BaTcO3 (barium technetium oxide) (P63/mmc) by r2SCAN → net magnetic moment μ 0.0 μB per atom
As2 S2 Sr3 Zr1 (R-3m) by HSE06 → net magnetic moment μ 0.0 μB per atom
Ba2CuScS4 (barium copper scandium sulfide) (Fddd) by PBE → net magnetic moment μ 0.0 μB per atom
KNaCr2Te4 (Imma) by r2SCAN → net magnetic moment μ 0.8 μB per atom
Bi3 Cl2 Na1 O4 (Amm2) by r2SCAN+rVV10 → net magnetic moment μ 0.0 μB per atom
Ni1 O6 Rb3 (C2/c) by r2SCAN+U → net magnetic moment μ 0.0 μB per atom
V3RhH (Pm-3m) by r2SCAN+rVV10 → net magnetic moment μ 0.2 μB per atom
HfMnP (P-62m) by PBEsol → net magnetic moment μ 0.1 μB per atom [experiment: HfMnP (orthorhombic TiNiSi-type, Pnma): saturation moment per atom = 0.6667 μB (2 K, magnetometry)]